1. triclinic CsRhHF6 [P-1]: r2SCAN shifted to the HSE06 gap calculated absorption onset relative to the band gap 0.05 eV, photon energy hν at the 10 per micron onset of direct absorption 4.85 eV, α_dir(589 nm) 0.00 per μm, limiting efficiency of a 0.5-micrometre-thick solar cell based on the direct absorption spectrum 4.3 %
2. rhombohedral VTiO3 [R-3]: r2SCAN+U B0 190 GPa
3. Al2CrSe4 [C2/m]: r2SCAN+rVV10 density 4.28 g/cc, energy above the convex hull of competing phases 41 meV per atom, cohesive energy of the solid 4.03 eV per atom
4. crystalline VZrN2 on amorphous HfSiO4: r2SCAN with HSE06 band edges (remark: a learned potential made the glass; doubtful) hole Schottky barrier 4.77 eV
5. trigonal Rb3LaP2O8 [P-3m1]: DFT-HSE06 calculated bandgap energy 6.33 eV
6. BaSnP2Se8 [P-3]: r2SCAN+rVV10 shifted to the HSE06 gap refractive index for 589 nm light polarised normal to the c axis 2.82, nc(589 nm) 3.54
7. monoclinic Sr6SeS5 [C2/m], Se_S, at (x, y, z) = (0, 0.33, 0), Wyckoff 4g: r2SCAN+rVV10 with HSE06 band edges number of unpaired electrons (q = +1) 1, number of unpaired electrons (q = 0) 0.00
8. orthorhombic magnesium fluoride [Imma]: DFT-r2SCAN V/N 18.0 Å³/atom [observed: MgF2 (P42/mnm): volume = 10.87 Å³/atom (diffraction)]
9. cubic SnSc3 [Pm-3m]: BLYP density of states N(E) averaged over approximately EF ± 0.4 eV 1.633 states/eV per atom
10. orthorhombic VK2Br2F4 [Fmmm]: r2SCAN+SOC spin magnetisation 0.06 T
11. PuSe2Cl4 [P-1]: r2SCAN+rVV10 saturation magnetization 0.24 T, spin polarization at the Fermi level 76 %
12. rhombohedral V2TaZrO6 [R3]: BEEF-vdW magnetization M 0.50 μB per atom